{"formula": "NiAs-type platinum monobismuthide", "xc": "LDA", "density of states within about 0.2 eV of the Fermi level [states/eV per atom]": 0.457, "mean Fermi velocity [10⁵ m/s]": 8.997}
{"formula": "dinickel boride", "sg": "No. 140", "lab value": "formation enthalpy = -63.8 kJ/mol (tetragonal, 298 K)", "xc": "PBE", "remark": "doubtful: it includes the strain energy of another functional's geometry", "formation energy [eV/atom]": -0.28}
{"formula": "ReSTe", "sg": "No. 216", "lab value": "a = 10.057 Å (diffraction)", "xc": "PBEsol", "lattice constant a [Å]": 10.03, "density [g/cm³]": 9.103, "mean distance to the nearest neighbour [Å]": 2.487}
{"formula": "WUC2", "sg": "No. 62", "xc": "PBE", "magnetic moment [μB/atom]": 0.00}
{"formula": "rosiaite-type lead metaantimonate", "case": "(0001) in-plane biaxial strain of +1%", "xc": "PET-MAD-S 1.6 (machine-learned potential)", "mean lattice thermal conductivity at 300 K [W/(m K)]": 4.859, "lattice thermal conductivity across the c axis at 300 K [W/(m K)]": 6.232, "lattice thermal conductivity along the c axis at 300 K [W/(m K)]": 2.113, "mean lattice thermal conductivity at 300 K with a single isotope of each element [W/(m K)]": 4.885}
{"formula": "Ga2NP", "sg": "No. 156", "case": "point defect O_{N} (site 1 of 2), site fraction 1/8", "xc": "r2SCAN", "lattice constant a [Å]": 3.552, "lattice constant c [Å]": 11.55, "mean distance from the doped site to its 4 nearest neighbours [Å]": 2.153, "change in volume per atom [%]": 1.179}
{"formula": "LiPd6B", "sg": "R-3", "xc": "r2SCAN", "calculated band gap [eV]": 0.00}
{"formula": "Ir3In5Be4S16", "sg": "No. 2", "xc": "r2SCAN, on the structure from r2SCANh", "electronic permittivity in r2SCAN": 8.08}